DFT results

compound  space group  theory  remark  volume [Å³/atom]  experimental value
orthorhombic Ga2SnGeS6  Fdd2, No. 43  HSE06+D3  D3 may have made this false; it relaxed far from the starting structure  23.1  volume = 23.79 Å³/atom (298 K, diffraction)